DFT results

Calculations on strontium gold fluoride (SrAuF6) in P-1 with DFT-r2SCAN yield an EFG tensor eigenvalue Vzz for Sr of -5.81 ×10²¹ V/m², a (Vxx − Vyy)/Vzz at the Sr site of 0.31, a Sr quadrupolar coupling magnitude of 42.9 MHz and a highest NQR transition frequency for Sr of 7.09 MHz.
With PBEsol+D3(BJ), we obtain for Lu4Te3S3 in Pm a CBM effective mass of 0.46 m0.
With Meep, on r²SCAN, we obtain for calcium palladium antimonide (Ca2Pd3Sb4) in I4/mmm a wire-grid polarizer extinction ratio at 365 nm of 22.4 dB and a wire-grid polarizer transmittance at 365 nm of 65 %.
Experimentally, Co2NbGa (Fm-3m) has a volume of 13.17 Å³/atom (diffraction). Calculations on Heusler Co2NbGa with r²SCAN+rVV10 yield a V/N of 12.9 Å^3/atom.
As measured, BiS2 (C2/m) has a band gap of 1.1 eV (monoclinic high-pressure phase, powder, UV-Vis-NIR spectroscopy). With DFT-HSE06, we obtain for bismuth sulfide (BiS2) in C2/m a calculated smallest direct band-gap energy Eg,dir of 1.90 eV and a calculated band-gap energy (incl. SOC) of 1.19 eV.
With DFT-r2SCAN, we obtain for the point defect v_Ba⁰ in BaAu intermetallic in Pnma (Ba-rich) a formation enthalpy of 2.01 eV.
With DFT-PBEsol, we obtain for CsRbBr2Cl4 in R-3m (1 + 1 superlattice) a CBM effective mass of 0.95 m0.
Calculations on zircon-type HoPO4 (at 600 K) with DFT-r2SCAN yield a κL along a in a single 100 nm grain of 4.9 W m⁻¹ K⁻¹, a phonon thermal conductivity in the b direction inside one 100 nm grain of 4.9 W m⁻¹ K⁻¹ and a κL along c in a single 100 nm grain of 6.1 W m⁻¹ K⁻¹.
As measured, CuSe (P63/mmc) has a volume of 19.31 Å³/atom (diffraction). With DFT-r2SCAN, we obtain for klockmannite CuSe in P63/mmc a V/N of 19.9 Å^3/atom.
With r²SCAN+rVV10, we obtain for silver zinc iodide (Ag2ZnI4) in I-4 a modulus of rigidity (G) of 7 GPa and a tensile modulus of 19 GPa.
Calculations on the ErH2/AlP(001) contact with r²SCAN with HSE06 band edges (remark: this method failed its lab check; 4f levels left out) yield a barrier height ΦBn of 0.29 eV and a barrier height ΦBp of 1.96 eV.
With DFT-r2SCAN, we obtain for AgHf(BO3)2 in C2/c a density of 6.12 g cm⁻³.
Calculations on LaRhSb in Pnma with DFT-r2SCAN yield a density of 8.56 g cm⁻³, a decomposition energy (negative if stable) of -12 meV atom⁻¹, an atomisation energy per atom of 5.07 eV per atom and a density of states at the Fermi level of 0.74 per eV per atom.
Calculations on Mg4ZrPt5 intermetallic in P4/mmm with DFT-r2SCAN (remark: metallic, and in good metals electrons carry most of the heat) yield a B/G of 2.52, a speed of sound (longitudinal) of 4.15 km s⁻¹, a transverse wave speed cT of 2.11 km s⁻¹, a vm of 2.37 km s⁻¹, a Debye temperature (ΘD) of 280 K and a minimum lattice thermal conductivity of 0.73 W m⁻¹ K⁻¹.
Calculations on magnesium chromium oxide (MgCr4O8) in R-3m with r²SCAN+U (remark: has imaginary modes; may be too low, without LO-TO splitting) yield a highest lattice vibrational frequency of 691 cm-1.
With r²SCAN + spin-orbit coupling, we obtain for AgBSe2 in P-1 a spin splitting of the valence band of 0.00 meV, a spin-splitting coefficient αVB of 0.00 eV Å, a spin-splitting energy ΔE (CB) of 0.00 meV and a spin-splitting parameter α of the conduction band of 0.00 eV Å.
Calculations on magnesium tantalum oxide (Mg2Ta2O7) in Fd-3m with DFT-PBEsol yield a ν (Hill average) of 0.240, a speed of sound (longitudinal, polycrystalline) of 6.349 km s⁻¹, a polycrystalline transverse sound velocity of 3.715 km s⁻¹ and a θD from elastic constants of 535.9 K.
Calculations on silver copper ruthenium oxide (AgCuRuO4) in Imma with r²SCAN+U yield a m(Ag) of 0.09 μ_B, a m(Cu) of -0.57 μ_B and a m(Ru) of 1.48 μ_B.
With DFT-r2SCAN, we obtain for cerium yttrium nitride (CeY2N3) in P-3m1 a saturation magnetisation μ_0M_s of 0.082 T and an electron spin polarisation at εF of 56 %.
With r²SCAN+D3(BJ)-ATM+SOC, we obtain for copper aluminum telluride (CuAlTe2) in Pm (at 2 GPa) a V/N of 24.6 Å^3/atom.
With DFT-r2SCAN, we obtain for MgAu12In3 intermetallic in P4/mmm an ε1 at 633 nm of -14 and an imaginary part of the dielectric function at 633 nm of 10.
Calculations on cesium lutetium chromium oxide (CsLuCr2O8) in P-3m1 with r²SCAN shifted to the HSE06 gap yield a refractive index extrapolated to infinite wavelength of 1.89, an electronic dielectric constant of 3.59, a n at 589 nm of 1.97, a double refraction at long wavelengths of 0.018, a 589 nm birefringence of 0.012 and an Abbe value of 16.
Calculations on Zr8LiPdAg2 intermetallic in I4/mmm with DFT (LDA) yield a density of states within about 0.4 eV of the Fermi energy of 0.787 states/eV per atom.
Calculations on thulium tantalum oxide (TmTaO4) in P2/c with DFT-r2SCAN yield an electronic dielectric constant of 4.33, a lattice contribution to the permittivity ε_latt of 12.1, an optical refractive index of 2.08, a birefringence of 0.079, a reflectivity below the band gap of 0.123 and an electronic dipole polarizability of 8.92 Å³ per formula unit.